Simulation summary

compound, symmetry, case, theory, remark, highest-frequency Γ mode without LO–TO splitting [1/cm], lab value
tetragonal ScIn2Al, "P4/mmm, tetragonal", in the unit cell of YIn2Al, HSE06, without LO-TO splitting, 206, -
Tl5Se2Br, I4/mcm, -, r²SCAN+rVV10, without LO-TO splitting, 130, -
A15 Cr3Ge, -, biaxially strained by -2% in the (001) plane, r²SCAN, without LO-TO splitting, 359, -
monoclinic ordered NbAs0.25P0.75, "C2, monoclinic", biaxially strained by +1.5% in the (001) plane, PBEsol, without LO-TO splitting, 390, -
Li2TiI6, R-3, on the lattice of Li2HfI6, r²SCAN+D3(BJ), without LO-TO splitting, 267, -
β-elemental tin, "I4_1/amd, tetragonal", "uniaxially strained by +1.5% along [100], zero transverse strain", HSE06, without LO-TO splitting, 121, "unstrained Sn (beta-Sn, body-centred tetragonal, I41/amd): highest zone-centre phonon = 125.1 cm⁻¹ (300 K, Raman scattering)"
tetragonal Ba2AgAu4Bi3, "P-4m2, tetragonal", -, PBEsol, without LO-TO splitting, 130, -
monoclinic C8H4K2O4 (dipotassium terephthalate), "P2_1/c, monoclinic", -, r²SCAN+rVV10, without LO-TO splitting, 3183, -